We ran HSE on Na4MgU3N8 (R-3m) and found that its calculated SOC-corrected band gap is 2.21 eV.
When BiSbTe (Pnma) (T = 300 K) is calculated with r²SCAN+rVV10, the cubic force at classical thermal amplitudes (% of harmonic) is 21, the Γ_4ph as a percentage of Γ_total for heat-carrying phonons is 15 and the percentage of lattice thermal conductivity from wave-like tunnelling is 5.
We ran r²SCAN+rVV10 and r²SCAN on 4H-cadmium bromide (remark: signs depend on the cell's orientation) and found that its piezoelectric stress coefficient e15 is 0.02 C/m2, its piezoelectric stress coefficient e31 is 0.00 C/m2 and its piezoelectric stress coefficient e33 is 0.00 C/m2.
When C₁₆H₁₅ClN₂OS (P1̄) is calculated with r²SCAN+rVV10, the S quadrupolar coupling constant CQ (absolute value) is 33.7 MHz, the highest-frequency S NQR line is 18.6 MHz, the principal component of the electric field gradient at the chlorine site is 35.1 ×10²¹ V/m², the ηQ(Cl) is 0.12, the Cl quadrupolar coupling constant CQ (absolute value) is 69.2 MHz and the highest-frequency Cl NQR line is 34.7 MHz.
In the lab, Si (Cmcm) shows a smallest direct gap of 1.39 eV (powder, optical absorption edge). When open-framework silicon (Si24) is calculated with GW (G₀W₀@r²SCAN), the calculated smallest valence-to-conduction band separation at the same k-point is 1.20 eV, the Z factor at the valence band edge is 0.76 and the quasiparticle weight at the conduction band minimum is 0.78.
When MgZnSnSe4 (I-4) is calculated with r²SCAN and r²SCAN+rVV10, the ωLO,max is 316 cm⁻¹.
We ran r²SCAN+rVV10 with HSE06 band edges on I41/amd Sn(100) on Fd-3m C(111) (remark: this method failed a lab check: a barrier's change between two metals on one substrate) and found that its n-type Schottky barrier height is 4.13 eV and its p-type Schottky barrier height is 1.18 eV.
When Cs₂Rb₅O₂Cl₃ (I4/mmm) is calculated with HSE, the calculated energy gap is 1.99 eV.
When NiIrPt2 (Cmmm) is calculated with r²SCAN, the free-carrier plasma frequency is 7.42 eV, the Fermi velocity vF (rms) is 6.38 ×10⁵ m/s, the product of electrical resistivity ρ and carrier mean free path λ is 6.04 ×10⁻¹⁶ Ω m², the min. plasma freq. is 6.83 eV, the maximum plasma energy ħω_p is 8.12 eV and the product of resistivity and electron mean free path along the most favourable axis is 5.28 ×10⁻¹⁶ Ω m².
We ran r²SCAN+rVV10 on C₁₅H₁₈ClF₂NO (C2) and found that its N quadrupolar coupling constant CQ (absolute value) is 1.67 MHz, its highest-frequency N NQR line is 1.46 MHz, its principal component of the electric field gradient at the chlorine site is 4.28 ×10²¹ V/m², its ηQ(Cl) is 0.14, its Cl quadrupolar coupling constant CQ (absolute value) is 8.46 MHz and its highest-frequency Cl NQR line is 4.24 MHz.
When K₂CdSn (Cmcm) is calculated with r²SCAN, the principal component of the electric field gradient at the tin site is -4.96 ×10²¹ V/m² and the ηQ(Sn) is 0.77.
When Rb₂CoAuO₄ (Amm2) is calculated with r²SCAN+U shifted to the HSE06 gap, the direct absorption onset at α = 1 μm⁻¹ is 4.23 eV, the calculated absorption threshold measured from the band-gap energy is 0.31 eV, the direct absorption onset at α = 10 μm⁻¹ is 4.28 eV, the optical absorption coefficient for vertical transitions at a wavelength of 589 nm is 0.00 per μm and the ideal solar cell efficiency for a 0.5 μm thick absorber with direct absorption only is 0.0 %.
When 193Ir Mössbauer spectroscopy of Hf₂Ir₅Ga (Pbam) is calculated with r²SCAN, the ⟨δ⟩ relative to Ir metal is 0.21 mm/s.
When MoO(SO₄) (P1̄) is calculated with r²SCAN+U, the calculated smallest valence-to-conduction band separation at the same k-point is 1.58 eV.
We ran HSE on C₆H₁₆N₂O₆ (P2₁) and found that its calculated energy gap is 5.48 eV.
When SiSe2 (P-3m1) (on the lattice of SiS2) is calculated with optB88-vdW, the min. optical phonon freq. at Γ (imag. as negative) is 146.6 cm⁻¹.